BaCuTe2 (I-4m2) was studied in DFT (PBEsol), where its unit-cell edge length a equals 4.446 Å, its c-axis length equals 11.73 Å, its ρ$_{calc}$ equals 6.531 g/cm^3 and its ⟨d$_{NN}$⟩ equals 2.808 Å. Within DFT (r2SCAN), orthorhombic Li$_3$TaNb$_2$Co$_3$Al$_3$ (Imm2) (ordered, space group Imm2, 33% unlike pairs) is found to have a unit-cell edge length a of 4.211 Å, a cell length b of 12.95 Å, a c-axis length of 5.905 Å, a ρ$_{calc}$ of 6.654 g/cm^3 and a ⟨d$_{NN}$⟩ of 2.502 Å. monoclinic Ca$_3$Pt$_7$Al$_2$ (C2/m) was studied in DFT (r2SCAN), where its unit-cell edge length a equals 9.570 Å, its cell length b equals 5.525 Å and its c-axis length equals 8.869 Å. cubic NbMn$_4$In (F-43m) was studied in DFT (r2SCAN), where its unit-cell edge length a equals 7.408 Å. trigonal Pb$_5$CdS$_6$ (P-3m1) (2 GPa) was studied in hybrid DFT (HSE06), where its unit-cell edge length a equals 4.116 Å, its c-axis length equals 20.16 Å, its ρ$_{calc}$ equals 7.526 g/cm^3, its ⟨d$_{NN}$⟩ equals 2.896 Å and its average distance from the S site to its 6 nearest neighbors equals 2.912 Å. trigonal SrNi$_2$F$_6$ (P-31m) was studied in DFT (r2SCAN), where its unit-cell edge length a equals 5.233 Å, its c-axis length equals 5.244 Å, its ρ$_{calc}$ equals 4.260 g/cm^3 and its ⟨d$_{NN}$⟩ equals 2.052 Å. Experiment gives GeS2 (P21/c) a = 6.695, b = 16.037, c = 11.423 Å (monoclinic layered, single crystal, 300 K, single-crystal X-ray diffraction, on the paper's own axes). β-GeS2 (P21/c) was studied in rev-vdW-DF2, where its unit-cell edge length a equals 6.748 Å, its cell length b equals 16.219 Å, its c-axis length equals 11.337 Å and its lattice angle β equals 90.93 deg. O$_{\mathrm{P}}$ (site 5 of 5) in monoclinic Ga$_2$Al$_3$P$_5$ (Cm) (1-in-15 replacement) was studied in DFT (r2SCAN), where its unit-cell edge length a equals 6.584 Å, its cell length b equals 3.801 Å, its c-axis length equals 16.02 Å, its mean dopant-site bond length (CN = 4) equals 2.200 Å and its volume change per atom equals -2.576 %. In the lab, YAu (Pm-3m) shows a = 3.559 Å (diffraction). Within rVV10, CsCl-type YAu is found to have a unit-cell edge length a of 3.626 Å. monoclinic MgPbCdSnTe$_4$ (P2/m) was studied in DFT (r2SCAN), where its unit-cell edge length a equals 7.657 Å, its cell length b equals 4.419 Å, its c-axis length equals 7.667 Å, its ρ$_{calc}$ equals 6.610 g/cm^3, its ⟨d$_{NN}$⟩ equals 3.082 Å and its lattice angle β of the conventional cell equals 109.6 deg. trigonal PdNi$_5$ (P-3m1) was studied in DFT (PBEsol), where its unit-cell edge length a equals 2.531 Å and its c-axis length equals 12.16 Å. Within DFT (r2SCAN), rhombohedral Al$_4$PAs$_3$ (R3m) is found to have a unit-cell edge length a of 3.977 Å, a c-axis length of 38.97 Å, a ρ$_{calc}$ of 3.393 g/cm^3, a ⟨d$_{NN}$⟩ of 2.422 Å, a shortest P–neighbor distance in the first coordination shell of 2.373 Å and a distance from phosphorus to the furthest atom in its first coordination sphere of 2.413 Å. orthorhombic Sc$_8$BiSbTe$_6$ (Fmm2) (+2% [010] uniaxial strain) was studied in DFT (r2SCAN), where its unit-cell edge length a equals 8.347 Å, its cell length b equals 13.88 Å, its c-axis length equals 14.45 Å, its ρ$_{calc}$ equals 5.774 g/cm^3, its ⟨d$_{NN}$⟩ equals 2.945 Å and its shortest Bi–neighbor distance in the first coordination shell equals 2.975 Å. Pb$_{\mathrm{Al}}$ (site 1 of 7) in monoclinic Al$_7$P$_5$Sb$_2$ (Cm) (1-in-21 replacement) was studied in DFT (r2SCAN), where its unit-cell edge length a equals 6.994 Å, its cell length b equals 4.039 Å, its c-axis length equals 23.20 Å, its mean dopant-site bond length (CN = 4) equals 2.723 Å and its volume change per atom equals 2.021 %. NbMoSi4 (C2/m) (at 6 GPa) was studied in DFT (r2SCAN), where its unit-cell edge length a equals 8.561 Å, its cell length b equals 3.194 Å, its c-axis length equals 6.431 Å, its ρ$_{calc}$ equals 6.133 g/cm^3, its ⟨d$_{NN}$⟩ equals 2.606 Å and its shortest Nb–neighbor distance in the first coordination shell equals 2.644 Å. Ru$_{\mathrm{Ge}}$ in A15 V$_3$Ge (Pm-3n) (1-in-8 replacement) was studied in DFT (r2SCAN), where its unit-cell edge length a equals 4.733 Å, its mean dopant-site bond length (CN = 12) equals 2.650 Å and its volume change per atom equals -0.160 %. As measured, C4F12P2 (P-1) has a = 5.297, b = 6.816, c = 8.028 Å (173 K, X-ray structure determination, on the paper's own axes). triclinic C$_4$F$_{12}$P$_2$ (P-1) was studied in r2SCAN+D3(BJ) (remark: doubtful), where its unit-cell edge length a equals 5.060 Å, its cell length b equals 6.715 Å and its c-axis length equals 7.993 Å. Within r2SCAN+D3(BJ), trigonal SnGeSSe$_3$ (P3m1) is found to have a unit-cell edge length a of 3.670 Å and a c-axis length of 24.41 Å. Measurements on Sr2CaWO6 (P21/c) find a = 5.77, b = 5.854 Å (powder X-ray diffraction, on the paper's own axes). monoclinic Sr$_2$CaWO$_6$ was studied in LAK, where its unit-cell edge length a equals 5.798 Å, its cell length b equals 5.914 Å, its c-axis length equals 10.082 Å and its lattice angle β equals 125.20 deg. Within DFT (r2SCAN), rhombohedral GaAlN$_2$ (R3m) (-1% [11-20] uniaxial strain) is found to have a unit-cell edge length a of 3.138 Å, a c-axis length of 15.39 Å, a ρ$_{calc}$ of 4.767 g/cm^3, a ⟨d$_{NN}$⟩ of 1.899 Å, a shortest N–neighbor distance in the first coordination shell of 1.882 Å and a distance from nitrogen to the furthest atom in its first coordination sphere of 1.960 Å. Ti2GeSi3 (Pmm2) was studied in DFT (r2SCAN), where its unit-cell edge length a equals 2.981 Å, its cell length b equals 3.437 Å, its c-axis length equals 8.468 Å, its ρ$_{calc}$ equals 4.836 g/cm^3 and its ⟨d$_{NN}$⟩ equals 2.657 Å. BaMgSe2 (Cm) was studied in DFT (r2SCAN), where its unit-cell edge length a equals 7.249 Å, its cell length b equals 4.186 Å, its c-axis length equals 7.665 Å, its ρ$_{calc}$ equals 4.809 g/cm^3, its ⟨d$_{NN}$⟩ equals 2.926 Å and its average distance between Se and its 3 nearest neighbours equals 2.836 Å. Within DFT (r2SCAN), Ru$_{\mathrm{Si}}$ in hexagonal WSi$_2$ (P6$_2$22) (2.78% Ru-doped) is found to have a unit-cell edge length a of 4.621 Å, a c-axis length of 6.541 Å, a mean dopant-site bond length (CN = 10) of 2.612 Å and a volume change per atom of 0.741 %. Within DFT (r2SCAN), orthorhombic MgHfPd$_2$ (Cmmm) is found to have a unit-cell edge length a of 4.617 Å, a cell length b of 4.622 Å, a c-axis length of 6.526 Å, a ρ$_{calc}$ of 9.913 g/cm^3, a ⟨d$_{NN}$⟩ of 2.811 Å and an average distance between Pd and its 14 nearest neighbours of 3.015 Å. Within DFT (r2SCAN), In2Ga2Al3N7 (Cm) is found to have a unit-cell edge length a of 23.19 Å, a cell length b of 3.227 Å and a c-axis length of 4.584 Å. As measured, Ge (P63/mmc) has a = 3.986, c = 6.577 Å (nanostructure, synchrotron X-ray diffraction). As measured, Ge (diamond, Fd-3m) has a density of 5.32 g/cm³ (298 K). hexagonal-diamond Ge was studied in DFT (r2SCAN), where its unit-cell edge length a equals 3.997 Å, its c-axis length equals 6.603 Å, its ρ$_{calc}$ equals 5.281 g/cm^3, its ⟨d$_{NN}$⟩ equals 2.452 Å and its average distance between Ge and its 4 nearest neighbours equals 2.457 Å. AgGaSe2O8 (C2/m) (-3% biaxial strain in the (001) plane) was studied in DFT (r2SCAN), where its unit-cell edge length a equals 7.903 Å, its cell length b equals 5.240 Å, its c-axis length equals 7.453 Å, its ρ$_{calc}$ equals 5.000 g/cm^3, its ⟨d$_{NN}$⟩ equals 1.729 Å and its shortest Se–neighbor distance in the first coordination shell equals 1.610 Å. In the lab, unstrained Hf2Ge (CuAl2 type, I4/mcm) shows a = 6.574, c = 5.361 Å. tetragonal Hf$_2$Ge (I4/mcm) (biaxially strained by -1.6% in the (110) plane) was studied in DFT (r2SCAN), where its unit-cell edge length a equals 6.579 Å, its c-axis length equals 5.210 Å, its ρ$_{calc}$ equals 12.66 g/cm^3, its ⟨d$_{NN}$⟩ equals 2.740 Å, its shortest Hf–neighbor distance in the first coordination shell equals 2.790 Å and its distance from hafnium to the furthest atom in its first coordination sphere equals 3.567 Å. Experiment gives LiNbO3 (R3c) a = 5.15, c = 13.867 Å (298 K) and a density of 4.64 g/cm³ (trigonal 3m, single crystal). trigonal LiNbO$_3$ was studied in DFT (r2SCAN), where its unit-cell edge length a equals 5.137 Å, its c-axis length equals 13.89 Å, its ρ$_{calc}$ equals 4.641 g/cm^3 and its ⟨d$_{NN}$⟩ equals 1.913 Å. When Ni2B (CuAl2 type, I4/mcm) at ambient pressure is measured, the density is 7.9 g/cm³. When Ni2B (I4/mcm) at ambient pressure is measured, a = 4.977, c = 4.235 Å (powder XRD). tetragonal Ni$_2$B (I4/mcm) (4.5 GPa) was studied in DFT (r2SCAN), where its unit-cell edge length a equals 4.905 Å, its c-axis length equals 4.187 Å, its ρ$_{calc}$ equals 8.455 g/cm^3, its ⟨d$_{NN}$⟩ equals 2.100 Å, its shortest Ni–neighbor distance in the first coordination shell equals 2.103 Å and its distance from nickel to the furthest atom in its first coordination sphere equals 2.667 Å. Within DFT (PBEsol), Au substituting for Ni (site 1 of 3) in CoNi3CuAl5 (P4mm) (1 in 12) is found to have a unit-cell edge length a of 2.873 Å, a c-axis length of 14.62 Å, a mean dopant-site bond length (CN = 8) of 2.602 Å and a volume change per atom of 1.772 %. In experiments on OsTe2 (Pa-3), a = 6.38 Å (C2 (pyrite type), diffraction). pyrite-type OsTe$_2$ was studied in vdW-DF-cx, where its unit-cell edge length a equals 6.415 Å.